Calculated properties

compound & symmetry & system & expt. & theory & remark & V/N [Å^3/atom] \\
\hline
Fe2TeO6 & Pbcn & - & Fe2TeO6 (P42/mnm): volume = 10.69 Å³/atom (diffraction) & r2SCAN+U & - & 10.6 \\
Ca2MgGe2O7 & P-421m & - & - & DFT-r2SCAN & - & 13.7 \\
rhombohedral KScTe2 & R-3m & - & - & SevenNet-0+D3(BJ) (machine-learned potential) & - & 31.2 \\
orthorhombic NiFeCo6 & Cmmm & - & - & DFT-r2SCAN & - & 10.9 \\
tetragonal CaNiPdGa2 & I-4m2 & - & - & DFT-r2SCAN & - & 17.6 \\
hexagonal hafnium monoxide & P-62m & uniaxial strain ε = -2% along [11-20] & - & DFT-r2SCAN & - & 12.3 \\
cubic CsK3AuCl3 & Pm-3m & under biaxial strain of +1.5% in the (111) plane & - & DFT (LDA) & - & 32.9 \\
Nb2Ag & P4/nmm & - & - & optPBE-vdW & - & 18.1 \\
tetragonal YTa2Ge2 & I4/mmm & - & - & DFT-r2SCAN & - & 19.4 \\
monoclinic Y2TeSeF2 & C2/m & - & - & DFT-PBEsol & - & 22.1 \\
hexagonal PdAg & P-6m2 & - & - & DFT-r2SCAN & - & 16.0 \\
orthorhombic BaRhIn3 & Cmmm & - & - & DFT-r2SCAN & - & 26.0 \\
MgAg2SiOSe3 & Cm & - & - & DFT-r2SCAN & - & 21.5 \\
tetragonal CaOsO4 & I4_1/a & - & - & DFT-r2SCAN & - & 12.9 \\
tetragonal Ta3Nb4 & I4/mmm & - & - & DFT-HSE06 & - & 17.9 \\
tetragonal ErPt2Cu & P4/mmm & - & - & DFT-r2SCAN & - & 16.3 \\
rhombohedral Si3C & R3m & at a pressure of 2.5 GPa & - & DFT-r2SCAN & doubtful: the k-mesh, or the interpolation on it, may be too coarse & 14.4 \\
orthorhombic ThSnNSeI & Pmmn & - & - & DFT-HSE06 & - & 28.9 \\
monoclinic GeSi & C2/m & - & - & DFT-r2SCAN & - & 21.9 \\
SnSiAs2 & I-42d & - & - & DFT-HSE06 & - & 24.0 \\
orthorhombic carbon diselenide & Cmce & - & - & DFT (LDA) & doubtful: it relaxed to a cell whose proportions differ from the given one's by over 8% & 24.1 \\
WNi5PtCu5 & Cm & at 2.5 GPa & - & PET-MAD-S 1.6 (machine-learned potential) & - & 11.6 \\
cubic MoNiAl2 & Fm-3m & under biaxial strain of +3% in the (001) plane & - & DFT-HSE06 & - & 13.8 \\
hexagonal V4ZnGeN2 & P-6m2 & - & - & DFT-r2SCAN & - & 11.8 \\
tetragonal HfScAg8 & P4/m & - & - & optB88-vdW & - & 17.9 \\
tetragonal MgCuZnCdSe4 & I-4 & at a pressure of 6 GPa & - & DFT-HSE06 & doubtful: it relaxed to a cell whose proportions differ from the given one's by over 8% & 22.5 \\
rhombohedral InGa3P3As & R3m & under biaxial strain of -1% in the (0001) plane & - & DFT-PBEsol & - & 21.7 \\
Ti4Cr & I4/m & - & - & DFT-r2SCAN & - & 16.0 \\
Mg3WO6 & Pa-3 & - & - & DFT-r2SCAN & - & 11.8 \\
monoclinic Li2OsO5 & Cc & - & - & DFT-r2SCAN & - & 11.7 \\
zinc-blende mercury telluride & - & - & volume = 33.85 Å³/atom (diffraction) & r2SCAN+rVV10 & - & 34.7 \\
rhombohedral Cu6Al & R-3m & - & - & EAM (force field) & - & 12.5 \\